cobaltous carbonate (Cmcm) was studied in r2SCAN+U, where its bulk modulus equals 119 GPa. Experimentally, CoCO3 (calcite structure, R-3c) has a bulk modulus of 125 GPa (powder, 300 K, high-pressure energy-dispersive XRD).

Within r2SCAN, Ga1 N4 P1 Zn2 (I-4) is found to have a bulk modulus of 200 GPa.

Within r2SCAN, Cu2Al2SeS3 (C2) is found to have a bulk modulus of 84 GPa.

Within r2SCAN+rVV10, Ag2InAlTe4 (I-4) is found to have a bulk modulus of 47 GPa.